r²SCAN+rVV10 predicts that a (221) slab of In₅Te₃ [Cmcm] has a surface energy per unit area of 0.36 J m⁻².
r2SCAN predicts that the (001) surface of orthorhombic CaTiO3 [Pnma] has a surface ionisation energy of 6.40 eV.
LDA predicts that CuAu-ordered CuInS₂ has a cell volume per atom of 20.1 Å³ per atom. Measurements on CuInS2 (I-42d) find a volume of 21.22 Å³/atom (diffraction).
r2SCAN gives ZrV₂Ga₄ [I4/mmm] an electron occupation of the 4p subshell per gallium atom of 2.3 and a centre of gravity of the occupied Ga 4p states with respect to the Fermi energy of -3.73 eV.
r²SCAN+U gives Li₂NiO₃ [C2/m] a maximum phonon frequency of 697 cm-1, a highest zone-center longitudinal optical phonon frequency of 697 cm-1, an average phonon frequency of 430 cm-1, a Debye temperature θD from the average phonon frequency of 825 K, a largest gap in the phonon spectrum of 0 cm-1 and an E_ZPE of 79.9 meV/atom.
r2SCAN predicts that Rh₈SnGe₂ [Immm] has an optical dielectric constant (real part, 633 nm) of -11 and an imaginary relative permittivity (2nk) at 633 nm of 30.
r2SCAN predicts that Ba₆Ag₅ [Immm] has a partial DOS of Ba 5d states at EF per eV and Ba atom of 1.17 and a partial DOS of Ag 4d states at EF per eV and Ag atom of 0.034.
r2SCAN gives TiCo₃Ga₂ [P-3m1] a net magnetic moment μ of 0.00 Bohr magnetons per atom.
r2SCAN predicts that BeSn₂ZnTe₄ [C2/m] has a cell volume per atom of 26.6 Å³ per atom.
r²SCAN with HSE06 band edges predicts that a tin-on-indium substitution in wolframite InTaO₄ [P2/c] (optimal growth conditions for forming the defect) has a defect formation energy at mid-gap of -0.70 eV.
r²SCAN+D3(BJ)-ATM predicts that Sr₅CaGeO₈ [Immm] has a conduction-band effective mass of 0.40 m_0.
r²SCAN+rVV10 predicts that a (023) slab of Sm₄AlS₂ [Cmcm] has a surface energy per unit area of 1.10 J m⁻².
r²SCAN+rVV10 gives MgSn₅Te₆ [C2/m] a stiffness coefficient c44 of 44.1 GPa, a stiffness coefficient c55 of 44.3 GPa, a stiffness coefficient c66 of 29.6 GPa, a stiffness coefficient c15 of -18.9 GPa, a stiffness coefficient c25 of 19.7 GPa and a stiffness coefficient c35 of 1.0 GPa.
r2SCAN predicts that LaYPdCu [Amm2] has a partial DOS of La 5d states at EF per eV and La atom of 1.04, a partial DOS of La 4f states at EF per eV and La atom of 0.14, a partial DOS of Y 4d states at EF per eV and Y atom of 1.18, a partial DOS of Pd 4d states at EF per eV and Pd atom of 0.099 and a partial DOS of Cu 3d states at EF per eV and Cu atom of 0.084.
r²SCAN with HSE06 band edges gives a substitutional magnesium impurity in Ge (optimal growth conditions for forming the defect) (remark: further charges may be stable) a defect formation energy at mid-gap of 1.79 eV.
r2SCAN gives Ca3BiRu4O14 [R-3m] a Weiss temperature θW of -569 K.